Calculated properties

At the optB88-vdW level, NiAs-type PdTe (-3.6% uniaxial strain along [0001]) shows a D(E) averaged from about 0.2 eV below to about 0.2 eV above E_F of 0.551 states/eV per atom, an average Fermi velocity of 5.603 10⁵ m/s, a strain energy per atom of 8.730 meV per atom and a uniaxial stress (tension positive) of -3.478 GPa.
At the r2SCAN level, cubic V₃Si (at 3 GPa) shows a D(E) averaged from about 0.2 eV below to about 0.2 eV above E_F of 1.406 states/eV per atom.
According to vdW-DF3-opt2, Zr₂PdS₄ [No. 6] has a net magnetization of 0.00 μB/atom.
At the LDA level, CsCl-type TlY shows a D(E) averaged from about 0.2 eV below to about 0.2 eV above E_F of 0.691 states/eV per atom and an average Fermi velocity of 3.499 10⁵ m/s.
According to PET-OMAD-S (machine-learned potential), wurtzite GaN [P63mc] (-1% uniaxial strain along [0001]) has a strain energy per atom of 1.173 meV per atom and a uniaxial stress (tension positive) of -3.357 GPa.
At the PBEsol level, Ir3Pt [Pm-3m] (on the lattice of Ni3Pt) shows a C44 of 495.8 GPa, a polycrystalline Poisson's ratio ν (Hill average) of 0.310, a longitudinal sound speed in the polycrystalline material of 7.184 km s⁻¹, a v_t (polycrystal) of 3.772 km s⁻¹ and a θ_D^el of 553.6 K.
At the DD-RSH-CAM with spin-orbit coupling level, AlZn₂LiS₄ [No. 82] shows a calculated DD-RSH-CAM E_g(min. direct) − E_g(fundamental) of 0.00 eV.
According to r2SCAN, stannite ZnCu₂GeS₄ [No. 121] has a ρ_calc of 4.41 g/cm³, an energy relative to competing phases of -1 meV per atom and a cohesive energy per atom of 3.68 eV/atom. Experimentally, it has a density of 4.354 g/cm³ (stannite, 300 K, X-ray).
According to PBEsol with the coupling to phonons, Tc₂MoPH₂ [No. 187] has a linear specific heat coefficient of 8.19 mJ/(mol K²).
According to r2SCAN, ferroelectric LiTaO3 [R3c] has a piezoelectric d coefficient for hydrostatic loading of 3.2 pC/N, a lowest principal piezoelectric d coefficient (E ∥ polar axis) of -1.9 pC/N, a maximum shear piezoelectric coefficient of 35.4 pC/N and a maximum thickness-shear electromechanical coupling coefficient k² of 26.7 %.
According to PBE, rock-salt HfC (at 4 GPa) has an average volume per atom of 12.3 Å³/atom.
According to SCAN, GaAgO₂ [No. 160] has a calculated smallest valence-to-conduction band gap at the same k-point of 1.591 eV. Experiment gives GaAgO2 (Pna21) a band gap of 2.19 eV (powder).
At the r2SCAN level, PdRbF₄ [No. 15] shows a ρ_calc of 4.64 g/cm³ and a cohesive energy per atom of 3.47 eV/atom.
According to r2SCAN, NiAl3Ge [R-3m] has a spectral bandwidth of optical hyperbolicity of 0.00 eV, a metric chroma (C*) of 21, a lightness index L* of 89, an a* of -3, a b* of 21 and a minimum plasma energy over polarizations of 7.42 eV.
At the PBE level, rock-salt NaI shows a calculated band gap E_g of 3.56 eV. Experiment gives NaI (Fm-3m) a band gap of 5.9 eV (rock salt, mostly low-temperature values).
According to PBE, rock-salt MgS [Fm-3m] (-1% biaxial strain in the (001) plane) has a conduction-band effective mass of 0.35 m_e.